Computed values

Calculations on SnHg$_{7}$ (Fm$\bar{3}$m, cubic) with MACE-MPA-0 (machine-learned potential) (remark: without LO-TO splitting) yield a highest zone-center phonon frequency of 66 cm⁻¹.
Calculations on a nanosheet of Si$_{2}$Te$_{3}$ (P$\bar{3}$1m, trigonal) (2-layer) with r2SCAN+rVV10 yield a cleavage energy of 0.3 J/m².
With r2SCAN, we obtain for V8Fe (I4/mmm) a field gradient Vzz (Fe) of 2.77 ×10²¹ V/m² and a field gradient's asymmetry (Fe) of 0.00.
With r2SCAN+rVV10, we obtain for Rb4LaY3Te8 (R-3m) a mean Bader basin volume (Rb) of 29.8 Å³, a mean Bader basin volume (La) of 23.4 Å³, a mean Bader basin volume (Y) of 16.8 Å³ and a mean Bader basin volume (Te) of 51.3 Å³.
With r2SCAN, we obtain for Ag$_{24}$S$_{8}$BrF$_{7}$ (R3, rhombohedral) a density of 6.65 g/cm³, an energy above competing phases of 19 meV/atom and a cohesive energy of 3.00 eV/atom.
With WC, we obtain for NbKS$_{2}$ (P$\bar{6}$m2, hexagonal) a volume of 20 Å³ per atom. As measured, NbKS2 (P63/mmc) has a volume of 19.65 Å³/atom (diffraction).
With r2SCAN, we obtain for tetragonal CuMnAs (P4/nmm, tetragonal) a reflectance (450 nm) of 50 %, a reflectance (550 nm) of 53 %, a reflectance (633 nm) of 53 % and a reflectance (650 nm) of 53 %.
With r2SCAN, we obtain for Mo$_{2}$AlKO$_{8}$ (P$\bar{3}$m1, trigonal) an electron Frohlich coupling of 7.26, a hole Frohlich coupling of 5.26, a hole polaron binding of 370 meV and a mean longitudinal polar phonon of 64 meV.
Calculations on Mn$_{2}$AgK$_{3}$Br$_{8}$ (P$\bar{3}$m1, trigonal) with r2SCAN+U+rVV10 yield a field gradient Vzz (Ag) of -1.42 ×10²¹ V/m², a field gradient's asymmetry (Ag) of 0.00, a field gradient Vzz (Mn) of -3.54 ×10²¹ V/m², a field gradient's asymmetry (Mn) of 0.00, a quadrupole coupling size (Mn) of 28.2 MHz and a highest NQR line (Mn) of 8.47 MHz.
Calculations on InSbTe2 (R3m) with r2SCAN (remark: without LO-TO splitting) yield a highest zone-center phonon frequency of 149 cm⁻¹.
With r2SCAN, we obtain for Nb$_{2}$CsO$_{4}$ (Pmmn, orthorhombic) a formation energy of -2.6 eV per atom.
Calculations on the H interstitial (H$_{\mathrm{i}}$) in SnBeAsP (I2$_{1}$2$_{1}$2$_{1}$, orthorhombic) with r2SCAN with HSE06 band edges yield a zero phonon line (electron capture at charge 0) of 0.72 eV, a relaxation energy (electron capture at charge 0) of 0.29 eV, a mean phonon energy (electron capture at charge 0) of 76 meV, a classical barrier to nonradiative capture (electron capture at charge 0) of 0.16 eV, an emission peak if radiative (electron capture at charge 0) of 0.43 eV and an emission width at 300 K (electron capture at charge 0) of 0.37 eV.
Calculations on Sn$_{2}$Ca$_{2}$GeP (P4mm, tetragonal) with HSE06 yield a density of states within about 0.2 eV of the Fermi level of 0.330 states/eV per atom.
With r2SCAN, we obtain for α-alane (AlH$_{3}$) (at a temperature of 300 K) a lattice thermal conductivity of 100 W/(m K), an isotopically pure lattice thermal conductivity of 100 W/(m K), a lattice thermal conductivity in 100 nm grains of 47 W/(m K), a lattice thermal diffusivity of 54 mm²/s, an isochoric heat capacity of 1.91 MJ/(m³ K) and a heat capacity weighted anharmonic linewidth percent of frequency of 0.65.
With r2SCAN, we obtain for the Bi$_{3}$AgO$_{6}$(110) surface (P2/m, monoclinic) (top layer O, then O and O) a surface energy of 0.4 J/m².
Calculations on NiCuP$_{2}$O$_{7}$ (C2, monoclinic) with r2SCAN+U and HSE06 (remark: signs depend on the cell's orientation) yield a piezoelectric strain coefficient (d34) of -19.5 pC/N and a piezoelectric strain coefficient (d36) of 2.0 pC/N.
With r2SCAN, we obtain for CuAu3Zn (C2/c) a nearest neighbours (Cu–Au) of 2.68 Å and a nearest neighbours (Au–Zn) of 2.69 Å.
Calculations on InGa6As6Sb (R3m) with SOGGA11-X yield a calculated band gap of 1.9 eV.
With r2SCAN+rVV10, we obtain for HgCdTe$_{2}$(100) (P$\bar{4}$m2) [zincblende (110)] covered by SrHg(110) (Pm$\bar{3}$m) (remark: this method failed a lab check: work of separation) a work of separation of 1.31 J/m².
Calculations on GaSbO$_{4}$ (I4$_{1}$md, tetragonal) (temperature: 300) with r2SCAN yield a lattice thermal conductivity along c at 300 K by the Boltzmann equation in r2SCAN of 28.28 W/(m K).
With r2SCAN+rVV10, we obtain for a neutral Se vacancy (V$_{\mathrm{Se}}$) (site 3 of 4) in Sn$_{2}$Pb$_{5}$Se$_{7}$ (Immm, orthorhombic) (28-atom supercell, referenced to the pure elements) (remark: doubtful: it includes the strain energy of another functional's geometry) a formation energy of 2.6 eV.
With r2SCAN+rVV10, we obtain for rhombohedral Sb (R$\bar{3}$m, rhombohedral) a mean Bader charge (Sb) of 0.00 e.
Calculations on Ir(001) on a rock salt-structured TiN(110) substrate with r2SCAN+rVV10 yield a work of separation of 4.24 J/m², a work of adhesion (at most twice the metal's surface energy) of 4.24 J/m², a contact angle of 78.9 degrees and a spacing of 2.00 Å.
With r2SCAN with spin-orbit coupling, we obtain for NiPb$_{4}$S$_{4}$ (P$\bar{4}$3m, cubic) an inversion energy by r2SCAN (negative if inverted) of 0.71 eV.
With r2SCAN, we obtain for Hf4C2Bi (R-3m) a unscreened plasma energy of free electrons of 4.13 eV, a least unscreened plasma energy over polarisations of 2.63 eV, a lowest plasmon of 18.53 eV, a plasmonic quality −ε1/ε2 at 633 nm of 0.37, a sunlight absorbed by an opaque piece of 42 % and a daylight through a 10 nm film of 38 %.
Calculations on Se substituting for S (5-fold site) in Na2PdS2 (Cmc21) (1 in 20) with PBEsol yield a substitution energy of 0.2 eV.
Calculations on CaMn3Ga4O12 (Im-3) with HSE06 yield a sizes of the largest moments within atomic spheres (Mn) of 3.28 μB.
Calculations on BiGaK$_{2}$O$_{4}$ (P2/m, monoclinic) with HISS+SOC yield a lowest optical phonon at the zone centre (negative if imaginary) of -133.7 cm⁻¹.
Calculations on TaBiS$_{2}$ (P6$_{3}$/mmc, hexagonal) with r2SCAN+rVV10 yield a calculated band gap of 0.0 eV.
With r2SCAN, we obtain for SnPd$_{2}$La$_{2}$ (P4/mbm, tetragonal) a bulk modulus of 80 GPa.
With HSE06, we obtain for PbSr$_{2}$RaTe$_{4}$ (Cmmm, orthorhombic) a calculated band gap of 2.6 eV.
Calculations on amorphous W58Co27Ta15 with r2SCAN (remark: a learned potential made the glass) yield a harmonic heat capacity (100 K) of 0.114 J/(g K), a harmonic heat capacity (150 K) of 0.139 J/(g K), a harmonic heat capacity (200 K) of 0.150 J/(g K), a harmonic heat capacity (250 K) of 0.155 J/(g K), a harmonic heat capacity (300 K) of 0.159 J/(g K) and a harmonic heat capacity (400 K) of 0.162 J/(g K).